Calculated properties

Q: What does r2SCAN+rVV10 and r2SCAN give for Ge₅F₁₂ [P2₁/c, monoclinic]?
A: The Fröhlich α (electrons) is 8.67, the dimensionless Fröhlich hole–phonon coupling constant is 13.0 and the average LO phonon energy is 40 meV.

Q: What does DD-RSH-CAM give for half-Heusler TiIrSb (uniaxial [110] strain of +1.2%)?
A: The calculated band-gap energy is 1.52 eV.
Measurements on unstrained TiIrSb (F-43m) find an optical gap of 2.4 eV (diffuse reflectance).

Task: estimate the r2SCAN result for Y₇Ir₂Se₂ [Imm2, orthorhombic].
Answer: Y 4d contribution to N(E_F) in states per eV per Y atom 0.66, Ir 5d contribution to N(E_F) in states per eV per Ir atom 0.20 and Se 4p contribution to N(E_F) in states per eV per Se atom 0.030

Task: estimate the r2SCAN result for CaYGa₃O₇ [Cmm2, orthorhombic].
Answer: Kurtz–Perry effective second-harmonic generation coefficient d_KP 0.29 pm/V, largest nonlinear optical coefficient d with fundamental and second harmonic polarised in the same direction 0.50 pm/V and Miller's ratio 0.021 pm/V

Q: What does r2SCAN give for La₂Pt₄CuAs₃ [P4̄m2, tetragonal]?
A: The occupation n_5d per La atom is 2.2, the barycentre of the filled part of the La 5d band referenced to the Fermi energy is -2.97 eV, the occupation n_4f per La atom is 0.2, the barycentre of the filled part of the La 4f band referenced to the Fermi energy is -2.18 eV, the occupation n_5d per Pt atom is 8.9 and the barycentre of the filled part of the Pt 5d band referenced to the Fermi energy is -3.71 eV.

Q: What does r2SCAN+rVV10 give for LiUI₄Br₂ [C2/m, monoclinic]?
A: The energy offset ΔE to the next same-spin valence band is 0.05 eV.

Task: estimate the r2SCAN result for DyNi4As2 [P42/mnm].
Answer: electron-phonon interaction constant λ_el-ph 0.26, share of the total EPC constant due to the three lowest-frequency phonon branches 11 %, SC transition temperature with 4f magnetism ignored 0.00 K, anisotropic superconducting T_c neglecting 4f magnetic moments 0.00 K, renormalized Sommerfeld coefficient γ_0(1 + λ_ep) 13 mJ/(K² mol of formula units) and spin-summed Fermi-level DOS 0.63 per eV per atom

Q: What does r2SCAN give for the (101) Zn₂GeAs₄ surface [Pnma, orthorhombic] (terminated by Zn₂As over As)?
A: The calculated surface gap is 0.64 eV.

Q: What does r2SCAN give for Li₄P₂O₇ [P1̄, triclinic]?
A: The pressure coefficient of the band gap dE_g/dP is 79.0 meV/GPa, the calculated slope of E_g versus the natural logarithm of volume is -4.46 eV, the calculated volume deformation potential of the minimum direct band gap is -4.39 eV and the bulk modulus −V(∂P/∂V) is 56.5 GPa.

Q: What does r2SCAN+U give for Ni₂CoMoO₆ [Pc, monoclinic]?
A: The volume per atom is 11.2 Å³ per atom.

Q: What does r2SCAN+rVV10 with HSE06 band edges give for I41/a BaMoO4(001) on Pm-3m ScF3(100)?
A: The valence band offset (BaMoO₄ relative to ScF₃) is 2.36 eV and the conduction band offset (BaMoO₄ relative to ScF₃) is -0.91 eV.

Q: What does r2SCAN+U give for Rb4BaMn3F12 [Im-3m]?
A: The V_zz at the Rb nucleus is 4.29 ×10²¹ V/m², the EFG asymmetry parameter η at the Rb site is 0.00, the Rb quadrupolar coupling magnitude is 13.8 MHz, the position of the highest-frequency peak in the rubidium NQR spectrum is 6.92 MHz, the V_zz at the Ba nucleus is 0.00 ×10²¹ V/m² and the V_zz at the Mn nucleus is -6.00 ×10²¹ V/m².

Q: What does r2SCAN give for CrRhPt₂ [I4̄m2, tetragonal]?
A: The net magnetization is 0.00 μB/atom.

Task: estimate the r2SCAN+rVV10 result for amorphous Al₀.₆₁Mg₀.₁₇B₀.₁₄Si₀.₀₈OxNy (N/(N+O) = 0.12) (remark: a learned potential made the glass).
Answer: harmonic c_V at 100 K 0.244 kJ/(kg K), harmonic c_V at 150 K 0.421 kJ/(kg K), harmonic c_V at 200 K 0.575 kJ/(kg K), harmonic c_V at 250 K 0.703 kJ/(kg K), harmonic c_V at 300 K 0.806 kJ/(kg K) and harmonic c_V at 400 K 0.953 kJ/(kg K)

Task: estimate the PBEsol+D3(BJ) result for C₆H₁₂N₃OP [R3m, rhombohedral].
Answer: hole effective mass (harmonic mean over directions) 1.903 m_e

Task: estimate the r2SCAN result for Pr2SiO4(CN2) [P-1].
Answer: root-mean-square displacement of Pr along one axis at 0 K 0.033 Å, root-mean-square displacement of Si along one axis at 0 K 0.041 Å, root-mean-square displacement of C along one axis at 0 K 0.059 Å, root-mean-square displacement of O along one axis at 0 K 0.057 Å and root-mean-square displacement of N along one axis at 0 K 0.066 Å

Q: What does r2SCAN give for ZnGa6Al [C2/m]?
A: The Zn 3d contribution to N(E_F) in states per eV per Zn atom is 0.013, the Ga 4s contribution to N(E_F) in states per eV per Ga atom is 0.073, the Ga 4p contribution to N(E_F) in states per eV per Ga atom is 0.29 and the Al 3p contribution to N(E_F) in states per eV per Al atom is 0.23.

Q: What does r2SCAN give for TiNi₂Pt₈ [C2/m, monoclinic]?
A: The Ni quadrupolar coupling magnitude is 17.3 MHz and the position of the highest-frequency peak in the nickel NQR spectrum is 9.00 MHz.

Task: estimate the r2SCAN+U+rVV10 result for Gd₂NiO₄ [I4/mmm, tetragonal].
Answer: bulk modulus 175 GPa

Q: What does r2SCAN give for Pt₄Si [P4/nmm, tetragonal]?
A: The shortest Pt–Si distance is 2.41 Å and the d_NN(Pt–Pt) is 2.79 Å.

Q: What does r2SCAN+rVV10 give for a SiO₂(101) (P4₁2₁2)/Nb₂O₅(100) (C2/c) stack?
A: The d_min (film–substrate) is 1.63 Å.

Q: What does r2SCAN+rVV10 give for Rb₂Cu₂AuBr₆ [C2/m, monoclinic]?
A: The density of states at the Fermi level is 0.22 per eV per atom.

Q: What does r2SCAN+rVV10 give for ordered CdTe₀.₅Se₀.₅ [P3m1, trigonal] (temp. 300 K)?
A: The 50% thermal conductivity accumulation frequency at 100 nm grain size is 35 1/cm and the 90% thermal conductivity accumulation frequency at 100 nm grain size is 89 1/cm.

Q: What does HSE06+SOC give for electrons in SrO3 [Aea2]?
A: The 300 K Seebeck coefficient when doped to 1e+18 carriers per cubic centimeter is -512 uV/K, the 300 K Seebeck coefficient when doped to 1e+19 carriers per cubic centimeter is -316 uV/K, the 300 K Seebeck coefficient when doped to 1e+20 carriers per cubic centimeter is -139 uV/K and the 300 K Seebeck coefficient when doped to 1e+21 carriers per cubic centimeter is -36 uV/K.